crystal & space group & case & theory & cell volume per atom [Å^3/atom] & lab value \\
\hline
MoRuSi & F-43m & - & rev-vdW-DF2 & 16 & - \\
Rb2Mn3S4 & P1 & - & r2SCAN+rVV10 & 24 & - \\
La2Au2InSb & I-42d & - & DFT (PBE) & 29 & - \\
Al2Ga2NAs3 & Pm & - & GFN1-xTB (tight binding) & 20 & - \\
Zr2RhPd & P4/mmm & - & DFT (r2SCAN) & 18 & - \\
Co3TiSe4 & P-4 & - & r2SCAN+rVV10 & 21 & - \\
anatase (TiO2) & - & under 7.5 GPa pressure & DFT (PBEsol) & 11 & TiO2 (I41/amd) at ambient pressure: volume 11.35 Å³/atom (298 K, diffraction) \\
K2NaBF6 & Fm-3m & - & DFT (r2SCAN) & 12 & - \\